MgCO3 (magnesite, R-3c, hexagonal axes, 30 atoms per cell) by measurement -> conventional cell volume 279.1 Å³
LaIrSi (P213, 12 atoms per cell) by measurement -> conventional cell volume 257.6 Å³
C7H3S2 (C2/c, 96 atoms per cell, 298 K, diffraction) by measurement -> conventional cell volume 1208 Å³
MnCr2S4 (spinel, Fd-3m, Z = 8) by measurement -> conventional cell volume 1018 Å³